formula; symmetry; case; method; remark; result; observed
rock-salt scandium arsenide; Fm-3m; -; DFT-LDA; without LO-TO splitting; highest Γ-point phonon frequency 258 cm-1; -
ordered Ta0.5Nb0.5; Pm-3m; -; MACE-MPA-0 (machine-learned potential); -; heat of formation 0.0 eV per atom; -
fluorite-type strontium chloride; Fm-3m; [111] axis strained uniaxially by -4.5%; DFT (PBEsol); -; "lowest zone-centre optic mode frequency (negative when imaginary) 135.4 cm-1; mean phonon thermal conductivity κph at a temperature of 300 K 2.558 W m-1 K-1; basal-plane (⊥ c) lattice thermal conductivity at T = 300 K 2.434 W m-1 K-1; c-axis κ_lat at 300 K 2.807 W m-1 K-1; directionally averaged lattice thermal conductivity at 300 K without isotope scattering 2.573 W m-1 K-1"; unstrained SrCl2 (Fm-3m): thermal conductivity = 2.3 W/(m K) (300 K), thermal conductivity = 2.2074 W/(m K) (ceramic, 299.01 K, 99% dense, hot pressed with 3 vol% TiO2, corrected for radiation and TiO2, radial heat flow), thermal conductivity = 2.2074 W/(m K) (ceramic, 299.01 K, hot pressed with 3 vol% TiO2, corrected for TiO2 and radiation, radial heat flow)
calcium stannate (CaSnO3); R3m; under 8 GPa pressure; HSE06@PBE; -; calculated bandgap energy 4.3 eV; CaSnO3 (perovskite, Pnma) at ambient pressure: optical gap = 4.44 eV
GaAlCdS4; P2; [100] axis strained uniaxially by +2%; DFT (PBE); -; "strain energy per atom 0.934 meV per atom; stress along the uniaxial loading direction (positive for tension) 0.749 GPa"; -
ordered GaSe0.75S0.25; Cm; 2D sheet, 2 layers thick; PET-OMAD-S+D3(BJ) (machine-learned potential); -; cleavage energy Ecl 0.5 J m-2; -
FeMnSb2; P-3m1; -; r2SCAN meta-GGA; -; "mass density 7.18 g/cm³; energy above the convex hull of competing phases 82 meV per atom; cohesive energy of the solid 3.28 eV per atom; Fermi-level density of states 0.94 per eV per atom"; -
LaCsS2; R-3m; -; r2SCAN+rVV10; -; "shear modulus 23 GPa; E-modulus 58 GPa"; -
potassium ferrate (K2FeO4); C2/m; double counting: following, kelvin: 1200; PBEsol+DMFT at 1200 K; -; relative DMFT spectral weight of the magnetic ions at the poorer gap edge (taken as 0 for no gap or a gap set by a wide band) 47 %; -
Ra2SrCl6; P-6; -; r2SCAN+rVV10; -; calculated bandgap energy 5.3 eV; -
ZnRh3; I4/mmm; -; r2SCAN, for the best-conducting or the mean polarisation; -; lowest plasmon excitation energy (polarization-averaged or polarized along the best-conducting direction) 22.92 eV; -
double perovskite OsYBa2O6; -; -; DFT (PBE); -; "max. atomic moment 1.24 Bohr magnetons; net magnetization 0.00 T; E(lowest non-FM order) − E(FM) -108 meV per magnetic atom"; ordered moment = 1.65 μB (cubic ordered double perovskite, for Os, 3.5 K, magnetic neutron powder diffraction)
Zr2CSe MAX phase; P6_3/mmc; -; r2SCAN meta-GGA; -; "mass density 6.88 g/cm³; energy above the convex hull of competing phases -112 meV per atom; cohesive energy of the solid 6.77 eV per atom; Fermi-level density of states 0.17 per eV per atom"; -
galena (lead sulfide); Fm-3m; under 4 GPa pressure; LAK; -; calculated minimum direct band gap 1.079 eV; PbS (rocksalt, Fm-3m) at ambient pressure: smallest direct gap = 0.41 eV (300 K)
AlZr2Si; Amm2; -; r2SCAN meta-GGA; -; magnetic moment 0.0 μB/atom; -
L12 Mn3Ge; Pm-3m; -; r2SCAN meta-GGA; -; cell volume per atom 14 Å^3/atom; -